First-principles data

r2SCAN+SOC predicts that tetragonal Ti10CoSnSb4 (I422) has a cobalt orbital moment m_orb for S ∥ c of 0.066 Bohr magnetons and an orbital moment μL of Co for spins parallel to the a axis of 0.067 Bohr magnetons. HSE06 hybrid DFT predicts that BaLa2VO5 (Immm) has a computed minimum direct band gap of 1.07 eV. HSE06 hybrid DFT gives Se_Sb in cubic Pa3Rh3Sb4 (I-43d) (remark: further charges may be stable) a trap level Et − Ev (1+/0) of 0.52 eV and a trap depth Ec − Et (1+/0) of 0.39 eV. r2SCAN and HSE06 gives monoclinic Gd(SO4)Cl (P21/c) a vibrational frequency with the highest IR intensity of 1243 1/cm, an intensity of the strongest infrared line of 1367 km/mol, a total integrated IR intensity of 5281 km/mol and a highest polar longitudinal optical phonon frequency of 1330 1/cm. r2SCAN+U predicts that monoclinic CaLaBiFeO6 (Pc) has a ΔEf of -2.39 eV/atom. r2SCAN meta-GGA predicts that Ba2PdSn2 (C2/m) has a ρλ product along the least favorable axis of 214 ×10⁻¹⁶ Ω m². r2SCAN+rVV10 gives YbPd(110)/LaPb3(110) a work of separation W_sep of 1.79 J/m2, a minimum atom–atom distance between film and substrate of 2.72 Å and a work function of YbPd minus that of LaPb3 of -0.70 eV. r2SCAN meta-GGA predicts that tetragonal Ta5Rh (P4/mmm) (+1% isotropic strain within the (001) plane) has a cell volume per atom of 17.4 A^3/atom. r2SCAN shifted to the HSE06 gap gives monoclinic RbOsNbO6 (Cm) a computed blueshift of the absorption onset from the bandgap of 0.15 eV, a lowest photon energy with direct absorption coefficient α_dir ≥ 10 μm⁻¹ of 2.06 eV and a theoretical maximum power conversion efficiency of a 0.5 μm thick solar cell from direct absorption of 28.0 %. r2SCAN+rVV10 shifted to the HSE06 gap predicts that trigonal ordered W0.5Mo0.5S2 (P-3m1) has a long-wavelength index of refraction of 3.39, an ε_inf of 11.5, a RI at 589 nm of 4.21, a double refraction at long wavelengths of 0.756, a birefringence value (Δn) at λ = 589 nm of 1.606 and a lowest photon energy with direct absorption coefficient α_dir ≥ 1 μm⁻¹ of 2.10 eV. a hybrid's calculation of manganese's light (HSE06 ΔSCF on r2SCAN+U's structure, scaled to measurement) predicts that tetragonal ordered Mg0.2Cd0.8S (I-4) has an emission energy Eem of Mn²⁺ of 2.183 eV. HSE06 hybrid DFT predicts that monoclinic LiLa2OsO6 (P21/c) has a computed minimum direct band gap of 2.40 eV and a computed energy gap including spin-orbit interaction of 2.28 eV. DFT (PBEsol) predicts that trigonal Sr2CoZnO2Se2 (P3m1) (remark: not the ground state) has a frequency of the lowest Γ-point optical mode (negative values denote imaginary frequencies) of 57.54 1/cm. r2SCAN+U gives C8H8N2Na2O14U (P-1) a me* (DOS) of 12 m₀, an electron effective density of states (Nc) at 300 K of 1e+21 cm^-3, a gap to the next-higher conduction band of 0.10 eV, a hole effective mass of 21 m₀, a mh* (DOS) of 13 m₀ and a valence-band effective DOS at 300 K of 1.2e+21 cm^-3. r2SCAN meta-GGA predicts that P-for-Si substitution at the rough interface of SiO2 with (001)-oriented Si (1.69 × 10¹⁴ atoms per square centimeter) (remark: another sort of site lies lower; a nearly equal site gives another shift; an idealized interface; this method failed its lab check) has a dopant segregation energy (interface minus Si bulk) of -0.09 eV. r2SCAN+rVV10 predicts that Pr3Bi2Te (C2/c) has a calculated density of 7.89 g/cm^3, an E_hull (compound itself excluded from the hull) of -2 meV atom⁻¹ and a total DOS at the Fermi energy of 0.32 per eV per atom. r2SCAN meta-GGA predicts that Mn2Ni9Sb (P4/mmm) (remark: metallic, and in good metals electrons carry most of the heat) has a bulk-to-shear modulus ratio of 2.02, a vl of 5.82 km/s, a transverse elastic wave velocity vt of 3.18 km/s, a Debye-averaged speed of sound of 3.54 km/s, a Debye temperature of 465 K and a minimal lattice thermal conductivity (k_min) of 1.3 W m-1 K-1. r2SCAN+U+rVV10 predicts that orthorhombic KFeSiO4 (Pna21) has a computed minimum direct band gap of 3.48 eV. r2SCAN meta-GGA predicts that hexagonal TiPtAl (P-62c) has a Ti-site Vzz of 2.66 ×10²¹ V/m², a η of the EFG at Ti of 0.78, a magnitude of e²qQ/h at the Ti site of 15.9 MHz, a highest Ti NQR frequency of 3.19 MHz, an Al-site Vzz of 1.44 ×10²¹ V/m² and a η of the EFG at Al of 0.03. DFT-LDA gives Hf2TaRu (P4/mmm) a cell volume per atom of 17.5 A^3/atom. r2SCAN+U+rVV10 gives monoclinic K2Co2Cl7 (P21) a cell volume per atom of 26.8 A^3/atom. r2SCAN meta-GGA gives cubic Ni3AgN (Pm-3m) (-1.5% isotropic strain within the (001) plane) a frequency of the lowest Γ-point optical mode (negative values denote imaginary frequencies) of 148.3 1/cm. r2SCAN meta-GGA gives monoclinic Mg2Si5N8 (Cc) (remark: signs depend on the cell's orientation) a piezoelectric strain coefficient d31 of 0.4 pC/N, a piezoelectric strain coefficient d32 of 0.9 pC/N, a piezoelectric strain coefficient d33 of -1.1 pC/N and a piezoelectric strain coefficient d35 of 1.4 pC/N. optB88-vdW gives the (100) surface of PtNi3 (I4/mmm) (5.4 Å film) (remark: doubtful: it includes the strain energy of another functional's geometry) a surface energy of 2.48 J/m2. r2SCAN shifted to the HSE06 gap+SOC gives rhombohedral K2TlAsCl6 (R3) a refractive index at 589 nm (E ⊥ c) of 2.15 and a refractive index at 589 nm for light polarized along c of 2.12. r2SCAN meta-GGA predicts that orthorhombic Mg2Ag7Zn2 (Imm2) has a ρλ product along the least favorable axis of 14.8 ×10⁻¹⁶ Ω m². r2SCAN meta-GGA gives orthorhombic SrZn2Al (Pnma) a position of the reflectivity dip of 740 nm and a R_min at the reflectivity dip of 54 %. r2SCAN meta-GGA predicts that tetragonal MoPt2Au (P4/mmm) has a mean Bader charge on molybdenum atoms of 1.03 e, a mean Bader charge on platinum atoms of -0.48 e and a mean Bader charge on gold atoms of -0.06 e. r2SCAN+rVV10 with HSE06 band edges predicts that interstitial O in BiO(IO3) (Pca21) has an unpaired electron number in the q = +2 state of 0.00, an unpaired electron number in the q = +1 state of 1, an unpaired electron number in the q = 0 state of 0.00 and an unpaired electron number in the q = -2 state of 0.00. r2SCAN+rVV10 gives Ca4AsNTe (Cmcm) a cell volume per atom of 24.3 A^3/atom. r2SCAN with HSE06 band edges gives Cl on O's site in CaCrO4 (I41/amd) a zero-phonon line for hole capture in charge state 0 of 2.30 eV, a Franck–Condon relaxation energy on hole trapping by the 0 charge state of 0.80 eV, a mean phonon energy of the q → q + 1 hole-capture transition with q = 0 of 77 meV, a lower bound on the electron–phonon coupling strength (Huang–Rhys S) for hole capture at defect charge 0 of 10.5, a classical barrier for nonradiative hole capture in charge state 0 of 0.70 eV and a PL band maximum ħω_max for radiative capture of a VBM hole in charge state 0 of 1.50 eV. r2SCAN+SOC gives electrons in Sn2TeS6 (P-31m) (remark: The undoped crystal's own electrons and holes change the coefficient by 10 μV/K or more up to 10¹⁸ per cm³ at 900 K, and the second set's often at heavier doping and lower temperature too. Those values hang on the gap, and on giving electrons and holes the same relaxation time. r2SCAN usually makes a gap too narrow. HSE06 gives these bands a gap of 1.36 eV) a thermoelectric power at 900 K and a carrier density of 1e+18 cm⁻³ of -535 uV/K, a thermoelectric power at 900 K and a carrier density of 1e+19 cm⁻³ of -524 uV/K, a thermoelectric power at 900 K and a carrier density of 1e+20 cm⁻³ of -331 uV/K and a thermoelectric power at 900 K and a carrier density of 1e+21 cm⁻³ of -148 uV/K.